{"formula": "Ga2TeSe", "sg": "No. 62", "xc": "HISS+SOC", "calculated smallest direct gap [eV]": 1.559, "hole mass (harmonic mean over directions) [m_e]": 0.295, "observed": "GaTe0.5Se0.5 (alloy, monoclinic, C2/m): band gap = 1.8 eV (nanostructure, photoluminescence)"}
{"formula": "C10H10K2O8S2", "sg": "No. 14", "xc": "r2SCAN+rVV10", "distance to the next valence band [eV]": 0.07}